1. Sr2ZnAl3 in Cm, (001) surface, ending in Sr over Al and, on the other side, ending in Sr over Zn: r2SCAN surface energy averaged over both terminations 0.56 J/m², mean surface stress (f_xx + f_yy)/2 (tension positive) 0.5 N/m
2. Cd2GeO4 in I4/mmm, on the lattice of Pb2GeO4: LAK (remark: doubtful: the gap is so narrow that the bands may be crossed or inverted) calculated band-gap energy 0.12 eV; vs experiment: unstrained Cd2GeO4 (amorphous): optical gap = 3.4 eV
3. CaPaRb2Se4 in P2/m: r2SCAN+rVV10 energy above the ground-state hull 0.0 meV per atom, E_coh per atom 4.51 eV/atom, theoretical density 5.00 g/cm³, formation energy with SOC -1.812 eV/atom
4. P2S6Sn2 in Pc: r2SCAN lattice constant a 6.601 angstrom, unit cell dimension b 7.577 angstrom, lattice constant c 11.885 angstrom, lattice angle β 123.88 °; vs experiment: a = 6.529, b = 7.485, c = 11.317 Å (on the paper's own axes)
5. PtSe8Zr3 in P-3m1, at 6 GPa: rVV10 electronic DOS in a window of about ±0.4 eV centered on the Fermi energy 0.220 states/eV per atom
6. MgZr2In2 in P4/mbm: r2SCAN worst-axis resistivity scaling figure of merit ρ_0 × λ 38.6 ×10⁻¹⁶ Ω m²
7. MgSnO3 in P21/m: PET-OMat-S (machine-learned potential) lowest optical-branch frequency at the BZ center (negative for an imaginary mode) 88.58 cm-1
8. CoCrNiRh in Pmmm: r2SCAN Cr 3d PDOS per atom integrated over occupied states 5.0, occupied Cr 3d band center relative to the Fermi level -2.61 eV, Co 3d PDOS per atom integrated over occupied states 7.6, occupied Co 3d band center relative to the Fermi level -2.96 eV, Ni 3d PDOS per atom integrated over occupied states 8.8, occupied Ni 3d band center relative to the Fermi level -2.22 eV